Q: What does HSE06 give for Y2Ni5Si4 [Fmmm]?
A: The calculated band-gap energy is 0.00 eV.

Task: estimate the HSE06 result for Li4I2BrCl [Pmn21].
Answer: calculated band-gap energy 5.43 eV

Q: What does LDA give for BeSnPBi [Cc]?
A: The calculated band-gap energy is 0.00 eV.

Q: What does r2SCAN give for Ta3Ag2Au [C2/m]?
A: The calculated band-gap energy is 0.00 eV.

Q: What does HSE06 give for AcAlSeO6 [P312]?
A: The calculated band-gap energy is 4.57 eV.

Task: estimate the HSE06 result for PbZrF6 [Cmme].
Answer: calculated band-gap energy 6.57 eV

Q: What does r²SCAN+rVV10 give for K2MgGeSe4 [I-42m]?
A: The calculated band-gap energy is 2.33 eV.

Task: estimate the WC result for CaPt2AlSn [P4/nmm] (-1% [110] uniaxial strain).
Answer: calculated band-gap energy 0.00 eV

Q: What does mBJ give for Ta4Ir5Sb5 [I-4]?
A: The calculated band-gap energy is 1.09 eV.

Task: estimate the r²SCAN+D3(BJ) result for Bi8TeSe3S2 [Pm].
Answer: calculated band-gap energy 0.00 eV

Task: estimate the HSE06 result for chalcopyrite MgSnP2.
Answer: calculated band-gap energy 2.15 eV

Q: What does r²SCAN+rVV10 give for KPm2AgS4 [Cmcm] (remark: 4f levels left out)?
A: The calculated band-gap energy is 1.52 eV.

Q: What does HISS+SOC give for InAl7N8 [P3m1]?
A: The calculated band-gap energy is 3.30 eV.

Task: estimate the r2SCAN result for Bi2CdZrO6 [R3].
Answer: calculated band-gap energy 3.41 eV

Task: estimate the GW (G0W0@r²SCAN) result for BiSeBr [Pnma].
Answer: calculated band-gap energy 2.45 eV
As measured, it has an optical gap of 1.54 eV (light polarised E perpendicular to c).

Q: What does r2SCAN give for VPt2Zn [I4/mmm]?
A: The calculated band-gap energy is 0.00 eV.

Q: What does HSE06 give for C6H6N2O4 [Pc]?
A: The calculated band-gap energy is 4.74 eV.

Task: estimate the LAK result for Sc4InC2S [P-6m2].
Answer: calculated band-gap energy 0.00 eV

Q: What does r²SCANh give for alpha-Dy2S3 (at the r2SCAN geometry) (remark: 4f levels left out)?
A: The calculated band-gap energy is 1.56 eV.
As measured, Dy2S3 (Pnma) has a band gap of 1.77 eV (orthorhombic).

Task: estimate the HSE06+D3 result for HfSeS [P2_1/m].
Answer: calculated band-gap energy 1.17 eV

Q: What does HSE06 give for SbSe [Imm2]?
A: The calculated band-gap energy is 0.00 eV.

Task: estimate the r²SCAN+D3(BJ)-ATM result for Hf2SnTiO8 [Cmm2].
Answer: calculated band-gap energy 2.85 eV

Q: What does HSE06 give for SrSnO3 [P2_1/c]?
A: The calculated band-gap energy is 4.14 eV.
In experiments on SrSnO3 (Pnma), the band gap is 3.9 eV (powder, 295 K, UV-Vis-NIR reflectance).

Q: What does HSE06 give for Ba2CdSi2O7 [P-421m]?
A: The calculated band-gap energy is 5.05 eV.

Task: estimate the r2SCAN result for TaNiAl2 [P4/mmm].
Answer: calculated band-gap energy 0.00 eV

Q: What does HSE06 give for Al2In2NP3 [Cm]?
A: The calculated band-gap energy is 0.73 eV.

Q: What does vdW-DF3-opt1 give for Cs2AgAuS2 [P-6m2]?
A: The calculated band-gap energy is 0.00 eV.

Task: estimate the r2SCAN result for Mg3(BO3)2 [R-3c].
Answer: calculated band-gap energy 4.95 eV

Q: What does r2SCAN give for CaGaF5 [C2/c]?
A: The calculated band-gap energy is 6.97 eV.

Task: estimate the r2SCAN result for Ba2CoAgN [P4/mmm].
Answer: calculated band-gap energy 0.00 eV

Task: estimate the r²SCAN+rVV10 result for KLiPbO2 [C2/m].
Answer: calculated band-gap energy 2.65 eV

Q: What does r2SCAN give for Ag5In2 [Cccm]?
A: The calculated band-gap energy is 0.00 eV.